GGA-PBEsol run on WGe (P-6m2) finished: mass density = 13.65 g/cc, ⟨dNN⟩ = 2.562 angstrom, unit cell dimension a = 3.171 angstrom, c lattice constant = 3.584 angstrom, mean Ge-site bond distance (CN = 6) = 2.562 angstrom
VASP (PBEsol with hybrid band edges) run on ZnTe doped to 10^17.75 cm⁻³ with antimony and grown at 1000 °C with the anion chemical potential a fraction 0.2 of the way from the anion-poor to the anion-rich limit finished: log10 of the free hole concentration p in cm⁻³ = 17.26, log₁₀(solubility/cm⁻³) = 18.96, supersaturation (μ − μ_sat) = -0.557 eV
GGA-PBE run on AlTaO4 (Pnc2) finished: mean atomic volume = 10 Å^3/atom; vs measured: AlTaO4 (C2/m): volume 11.73 Å³/atom (diffraction)
GGA-PBE run on MgRhCu4 (Cmmm) finished: mass density = 8.03 g/cc, formation energy ΔEcp relative to the most competing phases = 28 meV per atom, cohesive energy of the solid = 3.67 eV/atom, DOS(EF) = 0.39 per eV per atom
r2SCAN meta-GGA run on (201)-oriented DyRhSi surface (Pnma) finished: E_surf = 1.6 J/m2
SCAN run on CdCuO2 (R3m), under uniaxial strain of -0.5% in the [0001] direction finished: DOS within ~0.2 eV of EF = 0.488 states/eV per atom, average Fermi velocity = 1.755 10⁵ m/s, DOS spin polarization near EF = -94.49 %, largest single-site spin moment (m_max) = 0.641 μ_B
evGW0 run on α-quartz SiO2 (P3221) finished: calculated band gap Eg = 10.2 eV; vs measured: band gap 9.0 eV (quartz, approximate)
r2SCAN+rVV10 run on KCuF4 (Cmc21) finished: maximum atomic magnetic moment μ_max = 1.11 μ_B, μ0M = 0.00 T, E(lowest non-FM order) − E(FM) = -185 meV per magnetic atom
r2SCAN meta-GGA run on CaCu2P2 (I4/mmm) finished: mass density = 4.90 g/cc, formation energy ΔEcp relative to the most competing phases = 14 meV per atom, cohesive energy of the solid = 3.98 eV/atom, DOS(EF) = 0.251 per eV per atom
an independent-particle absorption spectrum (r2SCAN+rVV10, shifted to HSE06's gap) run on CsSbS2 (C2/c), gap: HSE06, wavelength: 589, thickness: 500 finished: calculated energy of the absorption threshold above the fundamental gap = 0.19 eV, difference in optical absorption threshold between polarizations = 0.45 eV, absorption coefficient at 589 nm = 0.00 per μm, photovoltaic efficiency limit for an absorber thickness of 500 nm = 8.3 %, index of refraction at 589 nm = 2.41, birefringence at 589 nm = 0.700
r2SCAN+SOC run on AlCu (P4/mmm) finished: calculated band gap Eg = 0.0 eV; vs measured: AlCu (body-centered orthorhombic): band gap 0 eV (metallic, no gap)
r2SCAN meta-GGA run on Ba2Mn2BiAs3 (Imm2) finished: mass density = 6.20 g/cc
GGA-PBEsol run on CaF2 (Fm-3m), under biaxial strain of +2.4% in the (001) plane, other dimensions fixed finished: total (electronic + ionic) dielectric constant = 9; vs measured: unstrained CaF2 (Fm-3m): static permittivity 6.64 (303 K)
rigid-ion Morse (force field) run on BaSrTi2O6 (R-3m), 2/2 SL finished: mean atomic volume = 12 Å^3/atom
r2SCAN meta-GGA run on Ir3Zn2Ge (P-62m) finished: formation energy per atom = -0.2 eV/atom
optB86b-vdW run on K2P2S6 (Immm) finished: net magnetic moment μ = 0.0 μB per atom
r2SCAN+rVV10 run on Tl5ScO4 (P21/m) finished: mass density = 9.25 g/cc, formation energy ΔEcp relative to the most competing phases = 40 meV per atom, cohesive energy of the solid = 4.19 eV/atom
HSEsol run on LaAlO3 (P3m1) finished: calculated band gap Eg = 3.8 eV; vs measured: LaAlO3 (R-3c): band gap 5.6 eV (single crystal, optical measurement)
r2SCAN meta-GGA run on Na2ZrTeO6 (R-3) (remark: without LO-TO splitting) finished: highest phonon wavenumber at q = 0 (without LO–TO splitting) = 855 cm-1
vdW-DF-cx run on Lu3H3Te2Se (P3m1) finished: mass density = 9.37 g/cc, formation energy ΔEcp relative to the most competing phases = 35 meV per atom
r2SCAN+U run on FeVO4 (P31c) finished: net magnetic moment μ = 0.0 μB per atom
r2SCAN meta-GGA run on BaSr3CuO5 (Cmcm) finished: mean atomic volume = 17 Å^3/atom
PBE+D3(BJ) run on tetradymite-type Bi2Se2Te, nanosheet, 2-layer finished: cleaving energy = 0.4 J/m2
r2SCAN+rVV10 run on Sc2ZrAs2Se2 (P21/m) finished: mass density = 5.06 g/cc, formation energy ΔEcp relative to the most competing phases = 68 meV per atom, cohesive energy of the solid = 5.29 eV/atom, DOS(EF) = 0.09 per eV per atom